r²SCAN gives tetragonal Y2Rh2Au (space group P4/mbm) an average Bader charge of Y of 1.69 e, an average Bader charge of Rh of -1.20 e and an average Bader charge of Au of -0.99 e. r2SCAN+U predicts that Tl2Nb6VCl18 (space group R-3) (at 300 K) has a third- to second-order force ratio F3/F2 in percent at classical thermal displacements of 15, a percent of heat-carrying phonon scattering due to four-phonon processes of 17 and an off-diagonal contribution to lattice thermal conductivity in percent of 43. r²SCAN predicts that tetragonal MgZn5Ga8 (space group I-4) has a magnesium electric field gradient (Vzz) of -0.84 ×10²¹ V/m², a magnesium electric field gradient (EFG) asymmetry parameter of 0.00, a magnitude of e²qQ/h at the Mg site of 4.05 MHz and a highest pure quadrupole resonance frequency of magnesium of 1.22 MHz. r²SCAN predicts that tetragonal CaCo2As2 (space group I4/mmm) has a magnetic moment at the Co site of 0.86 Bohr magnetons. Experimentally, it has an ordered moment of 0.37 μB (for Co, 10 K, saturation magnetisation). r2SCAN+U gives MnHfO3 (space group R-3) a magnetic moment per atom of 0.00 Bohr magnetons per atom. r²SCAN gives tetragonal BaCoAl4Si2 (space group P4/mmm) a magnitude of e²qQ/h at the Co site of 22.2 MHz, a highest pure quadrupole resonance frequency of cobalt of 4.76 MHz, an aluminum electric field gradient (Vzz) of 2.58 ×10²¹ V/m², an aluminum electric field gradient (EFG) asymmetry parameter of 0.54, a magnitude of e²qQ/h at the Al site of 9.13 MHz and a highest pure quadrupole resonance frequency of aluminum of 2.61 MHz. r2SCAN+rVV10 gives Tl4BaTe7 (space group C2) a V/N of 36.5 Å³ per atom. r²SCAN predicts that monoclinic GeSe2O6 (space group P2_1/c) ((100)-plane biaxial strain: +1%) has a calculated minimum direct energy gap of 4.746 eV. When unstrained GeSe2O6 (P21/c) is measured, the band gap is 5.27 eV (powder, optical diffuse reflectance).